Calculated properties

When In6HfLa (No. 123) is calculated with r2SCAN, the interband contribution to ε2 at 3 eV is 12 and the interband contribution to ε2 at 5 eV is 8.7. When ordered Hf0.5Ti0.5W3 (No. 65) is calculated with SOGGA, the density of electronic states g(E) within roughly 0.2 eV on either side of the Fermi level is 0.894 states/eV per atom. When SnSr2F8 (No. 12) is calculated with r²SCAN shifted to the HSE06 gap, the photon energy hν at the 1 per micron onset of direct absorption is 7.11 eV, the calculated E_onset − Eg is 0.26 eV, the photon energy hν at the 10 per micron onset of direct absorption is 8.69 eV, the optical absorption coefficient for vertical transitions at a wavelength of 589 nm is 0.00 per μm and the ideal solar cell efficiency for a 0.5 μm thick absorber with direct absorption only is 0.0 %. We ran r²SCAN+rVV10 on a P42/n Hf3Ge(100)/Fm-3m Au(100) stack and found that its W_sep is 3.84 J/m2, its minimum distance across the interface d_min is 2.58 angstrom and its contact potential difference (CPD) is -1.51 eV. We ran r²SCAN+rVV10 on Ge2SeS (P21/m) (at 600 K) and found that its median phonon group velocity (heat-carrying modes, minimum-κ direction) is 1.3 km/s and its median phonon scattering time for heat-carrying modes in the direction of poorest heat conduction is 16 ps. We ran r²SCAN+U on brownmillerite GaMnSr2O5 and found that its Sr phonon band center is 149 cm⁻¹, its Mn phonon band center is 270 cm⁻¹, its Ga phonon band center is 248 cm⁻¹ and its O phonon band center is 400 cm⁻¹. When Ba2NiAg3Si2 (P3m1) (at 6 GPa) is calculated with r2SCAN, the calculated energy band gap is 0.00 eV. When C12H9BrN2O (No. 2) is calculated with r²SCAN+rVV10, the oxygen electric field gradient (Vzz) is -15.4 ×10²¹ V/m², the (Vxx − Vyy)/Vzz at the O site is 0.17, the O quadrupolar coupling magnitude is 9.56 MHz, the O NQR frequency ν_NQR (highest line) is 2.85 MHz, the bromine electric field gradient (Vzz) is 72.2 ×10²¹ V/m² and the (Vxx − Vyy)/Vzz at the Br site is 0.06. We ran r²SCAN+U on CrSb3P6O24 (No. 146) (at 300 K) and found that its lattice contribution to the thermal conductivity is 1.9 W/(m K), its isotopically pure lattice thermal conductivity is 1.9 W/(m K), its κph with boundary scattering for 100 nm grains is 1.6 W/(m K), its lattice contribution to the thermal diffusivity is 0.95 mm²/s, its volumetric specific heat at constant volume is 2.02 MJ/(m³ K) and its heat-capacity-weighted anharmonic phonon linewidth as a percentage of frequency is 2.2. When ZnNiO(AsO4) (Pnma) is calculated with r²SCAN+U, the heat of formation is -1.34 eV per atom. When InAuHf4N2 (No. 187) is calculated with r2SCAN, the first-neighbor distance r(Hf–N) is 2.24 angstrom, the first-neighbor distance r(Hf–Au) is 2.90 angstrom and the first-neighbor distance r(Hf–In) is 3.07 angstrom. When Cs2ZrBr4F2 (C2/m) is calculated with r²SCAN+rVV10, the average volume per atom is 30.6 Å³/atom. When Pd8Mo (No. 139) is calculated with r2SCAN, the G is 69.3 GPa, the modulus of elasticity in tension is 187 GPa, the Poisson's ratio (μ) is 0.35, the density is 11.8 g/cm³, the B is 201 GPa and the AU is 0.89. When IrRhZrMg (No. 216) is calculated with r2SCAN, the mean Mg Bader volume is 5.1 Å3, the mean Zr Bader volume is 12.3 Å3, the mean Rh Bader volume is 21.6 Å3 and the mean Ir Bader volume is 25.8 Å3. When RbLiTiF6 (P312) is calculated with r2SCAN (remark: without LO-TO splitting), the highest optical phonon frequency at Γ is 613 cm⁻¹. We ran r2SCAN on Sc7B10S2 (No. 162) and found that its magnetic moment per atom is 0.00 Bohr magnetons per atom. We ran Boltzmann equation in r²SCAN+U on alpha-sodium cobalt oxide (temperature: 300, grain: 20) and found that its r2SCAN+U BTE lattice thermal conductivity κ_lat at 300 K, averaged over x, y and z is 40.73 W/(m K), its r2SCAN+U BTE phonon thermal conductivity κph in the direction of poorest heat conduction at 300 K is 16.12 W/(m K), its ratio of κph along the most conductive direction to that along the least conductive (300 K, Boltzmann equation, r²SCAN+U) is 3.29, its mean phonon Γ/ω at 300 K (r2SCAN+U BTE) is 0.80 %, its proportion of κ_lat due to intermode phonon tunnelling at 300 K (Boltzmann transport, r²SCAN+U) is 0.00 % and its average κ_lat (r2SCAN+U, 300 K, grain size 20 nm) is 14.3 W/(m K). In the lab, it shows a thermal conductivity of 37 W/(m K) (in the basal plane, 300 K). When filled skutterudite Pt4ThGe12 is calculated with r2SCAN, the DOS at EF is 0.41 per eV per atom. When Co7Fe9 (No. 221) is calculated with r²SCAN+DMFT at 600 K with a fixed double counting, the smaller of the magnetic-ion shares of the valence and conduction band edge states in DMFT, taken as 0 when no gap exists or a wide band sets it is 0.00 % and the mean persistent Fe moment (DMFT) is 2.23 μB. We ran HSE06, as a correction to r²SCAN+rVV10 on NdRbTe4 (001) (No. 125) (atoms: as cut) (remark: 4f levels left out) and found that its surface ionisation energy calculated with HSE06 is 1.07 eV and its surface EA (HSE06) is 0.28 eV. We ran PBEsol on MnZn (P4/mmm) (spins 120° spiral) and found that its ⟨dNN⟩ is 2.593 angstrom. We ran r2SCAN on SnTl3K3O8 (No. 166) and found that its K RMS displacement per axis at 0 K is 0.059 angstrom, its Tl RMS displacement per axis at 0 K is 0.032 angstrom, its Sn RMS displacement per axis at 0 K is 0.032 angstrom and its O RMS displacement per axis at 0 K is 0.058 angstrom. When Al31AuO48 (No. 146) is calculated with PBE0 (remark: the magnetic order is undecided), the site magnetic moment (max.) is 0.90 μB and the magnetic polarization J is 0.03 T. We ran r2SCAN on CaSb2 (calcium diantimonide) (No. 11) and found that its plasma energy ħω_p is 2.0 eV, its rms Fermi velocity √⟨v_F²⟩ is 0.51 ×10⁶ m/s, its density of states at the Fermi level for both spins is 0.17 per eV per atom, its electron-phonon coupling parameter λep is 0.57, its transport EPC parameter is 0.60 and its phonon energy at which the cumulative transport electron-phonon coupling reaches half its total is 7.0 meV. In the lab, it shows an electron–phonon coupling constant of 0.458 (monoclinic, single crystal, by McMillan's formula, specific heat and Tc). When YCaTe2 (No. 164) is calculated with r2SCAN, the rms Fermi velocity is 6.31 10⁵ m/s, the plasma frequency along the a axis is 3.88 eV, the plasma frequency ωp along b is 3.88 eV and the c-axis plasma frequency is 0.64 eV. We ran r2SCAN on SrTi2O5 (Cmcm) and found that its specific heat cv at 298 K is 0.583 J g⁻¹ K⁻¹. We ran r²SCAN+rVV10 with HSE06 band edges on Pm-3m ZrRu(110) on P3121 Se(10-10) (remark: this method failed a lab check: a barrier's change between two metals on one substrate) and found that its barrier height ΦBn is 0.882 eV and its barrier height ΦBp is 0.693 eV. We ran PBEsol on SnLa3 (No. 139) and found that its elastic-constant Debye temperature TD is 194.9 K. We ran r²SCAN with HSE06 band edges on Dy on top of GaP(100) (remark: this method failed a lab check: a barrier's change between two contacts on one III–V crystal; this method failed a lab check: a barrier's change between two nitrides or other such compounds on Si or Ge; 4f levels left out) and found that its barrier height ΦBn is 1.04 eV and its barrier height ΦBp is 1.19 eV. We ran r2SCAN on Ir2Y2Ca (No. 127) and found that its Fermi-level DOS projected onto Ca 3d orbitals (per eV per Ca atom) is 0.25, its Fermi-level DOS projected onto Y 4d orbitals (per eV per Y atom) is 0.44 and its Fermi-level DOS projected onto Ir 5d orbitals (per eV per Ir atom) is 0.34. We ran r2SCAN on CrTa2Ti (No. 123) and found that its antiferromagnetic ordering temperature is 138 K, its mean-field transition temperature TMF is 178 K, its paramagnetic Curie–Weiss temperature is 156 K and its magnon bandwidth is 215 meV. We ran SOGGA on RuPtP (F-43m) (remark: without LO-TO splitting) and found that its highest optical phonon frequency at Γ is 338 cm⁻¹.